Computed values

Nb$_{2}$Ru$_{3}$In [P4/mmm, no. 123] by HISS -> electronic density of states near the Fermi level (within about 0.2 eV) 0.437 states/eV per atom
BaLa$_{2}$TiN$_{4}$ [Cmcm, no. 63] by r2SCAN + spin-orbit coupling (remark: The undoped crystal's own electrons and holes change the coefficient by 10 μV/K or more up to 10¹⁸ per cm³ at 900 K, and the second set's often at heavier doping and lower temperature too. Those values hang on the gap, and on giving electrons and holes the same relaxation time. r2SCAN usually makes a gap too narrow. HSE06 gives these bands a gap of 1.95 eV) -> thermopower S (undoped, a direction, 900 K) -398 μV K⁻¹, undoped b-axis Seebeck coefficient at 900 K -839 μV K⁻¹, intrinsic c-axis thermopower at 900 K -838 μV K⁻¹
Ti2Ir [I4/mmm] by DFT-PBEsol -> electronic density of states near the Fermi level (within about 0.4 eV) 0.538 states/eV per atom
Zn4BeS5 [I-4m2], S on Zn's site, site 4e at 0 0 0.41 by r2SCAN with HSE06 band edges -> E(2+/+) - E$_{VBM}$ 0.19 eV, E$_{CBM}$ - E(2+/+) 3.56 eV, E(+/0) - E$_{VBM}$ 0.77 eV, E$_{CBM}$ - E(+/0) 2.98 eV, E(0/-) - E$_{VBM}$ 1.85 eV, E$_{CBM}$ - E(0/-) 1.90 eV
wurtz-stannite Ag$_{2}$HgGeS$_{4}$ by HSE12s -> theoretical band gap 1.5 eV
monoclinic SrAl$_{2}$O$_{4}$, magnesium replacing aluminum (MgAl), lattice site 2a (0.29 0.66 0.81), growth environment most favourable for its incorporation by r2SCAN with HSE06 band edges -> defect formation energy of the +1 charge state for E$_{F}$ at the valence band edge 2.81 eV, defect formation energy of the 0 charge state for E$_{F}$ at the valence band edge 2.48 eV, defect formation energy of the -1 charge state for E$_{F}$ at the valence band edge 3.87 eV
Ga2ThI6 [P21/c] by r2SCAN+rVV10 -> magnetic moment 0.0 μB/atom
CoSi2 [I4/mcm] by DFT-PBEsol -> V/N 12 Å³/atom; vs experimental value: CoSi2 (Fm-3m): volume 12.87 Å³/atom (diffraction)